First-principles data

r2SCAN meta-GGA gives a random solid solution of Zn(Ta0.75Sb0.25)2O6 [P42/mnm] a volume of 11.4 Å³/atom.

r2SCAN meta-GGA predicts that La2Ir5Si4 [Fmmm] has a volume of 17.9 Å³/atom.

optPBE-vdW gives monoclinic Cd1 Mg4 O6 Zn1 [Pm] a volume of 10.5 Å³/atom.

DFT-LDA gives rhombohedral Al2 Cd1 S4 [R-3m] a volume of 20.6 Å³/atom. When Al2 Cd1 S4 (I-4) is measured, the volume is 22.82 Å³/atom (diffraction).

DFT (PBEsol) predicts that rhombohedral Au3 In1 Sc4 [R-3m] ((10-10)-plane biaxial strain: +1%) has a volume of 19.8 Å³/atom.

r2SCAN meta-GGA predicts that monoclinic Al2 Ga4 O9 [C2/m] has a volume of 10.1 Å³/atom.

HSE06 hybrid DFT gives rhombohedral Al7 As5 Sb2 [R3m] a volume of 24.7 Å³/atom.

DFT (PBEsol) gives wurtzite-stannite Cu2ZnGeSe4 ((100)-plane biaxial strain: -0.8%) a volume of 21.3 Å³/atom. Experiment gives unstrained Cu2ZnGeSe4 (I-42m) a volume of 21.73 Å³/atom (diffraction).

r2SCAN meta-GGA predicts that orthorhombic Co6 Cu1 Ni3 [Amm2] has a volume of 10.7 Å³/atom.

DFT (PBEsol) predicts that cubic Co1 Ni3 Si8 [Pm-3m] has a volume of 12.8 Å³/atom.

r2SCAN+D3(BJ) predicts that rhombohedral B1 Se1 [R-3m] has a volume of 16.2 Å³/atom.

PBE0 gives orthorhombic Cs1 O3 V1 [Pbcm] (remark: it relaxed far from the starting structure) a volume of 22.1 Å³/atom. As measured, it has a volume of 19.11 Å³/atom (diffraction).